First-principles data

Zn7Se2Te5 [R3m]; DFT-PBEsol; formation energy from the elements -0.5 eV atom⁻¹
Ca1 Eu2 O6 Sb1 [P21/c]; DFT-r2SCAN; formation energy from the elements -2.8 eV atom⁻¹
Heusler Co2TiGa; DFT-r2SCAN; formation energy from the elements -0.5 eV atom⁻¹; vs measured: formation enthalpy -216.8 kJ/mol, or -0.5617 eV/atom (powder, 298 K, high-temperature direct synthesis calorimetry)
Se6 Sn2 V1 [P-31m], 2D sheet, layer count 1; PET-OMat-S (machine-learned potential) (remark: doubtful: it includes the strain energy of another functional's geometry); formation energy from the elements -0.4 eV atom⁻¹